{"formula": "Ca3 Mn1 Ni1 O6", "sg": "#167", "xc": "r2SCAN+U", "mean on-site force constant Φii of Ca [N/m]": 133, "mean on-site force constant Φii of Ni [N/m]": 140, "mean on-site force constant Φii of Mn [N/m]": 503, "mean on-site force constant Φii of O [N/m]": 178}
{"formula": "Cu1 Hf1 In1 S3", "sg": "#11", "xc": "r2SCAN", "bulk modulus [GPa]": 41}
{"formula": "dhcp palladium", "xc": "r2SCAN", "average volume per atom [Å3/atom]": 15.0, "experimental value": "Pd (Fm-3m): volume = 14.75 Å³/atom (diffraction)"}
{"formula": "amorphous O0.4545Hf0.1818Si0.1818N0.1818", "xc": "r2SCAN", "remark": "a learned potential made the glass", "total (electronic + ionic) dielectric constant": 11.96, "ion-clamped dielectric constant": 3.82}
{"formula": "Rh3Co4Pt", "sg": "Pmm2", "xc": "SevenNet-0 (machine-learned potential)", "remark": "without LO-TO splitting", "highest-frequency Γ mode without LO–TO splitting [1/cm]": 244}
{"formula": "amorphous Si0.81B0.19OxNy (N/(N+O) = 0.31)", "xc": "r2SCAN+rVV10", "remark": "a learned potential made the glass", "mass density [g/cm3]": 2.443, "elastic modulus (E) [GPa]": 108.876, "mean cation coordination number": 3.794, "average bond length d_avg [Å]": 1.630, "formation energy per atom (E_form) [eV atom⁻¹]": -2.213}
{"formula": "As3 Mg2 P1 Sn2", "sg": "#5", "xc": "r2SCAN", "ρ [g/cm3]": 4.17, "decomposition energy ΔEd (compound minus competing phases) [meV atom⁻¹]": 2, "atomisation energy per atom [eV atom⁻¹]": 3.16}
{"formula": "In3 Mg1 Pt2 Sr2", "sg": "#8", "xc": "r2SCAN", "calculated VBM–CBM gap [eV]": 0.00}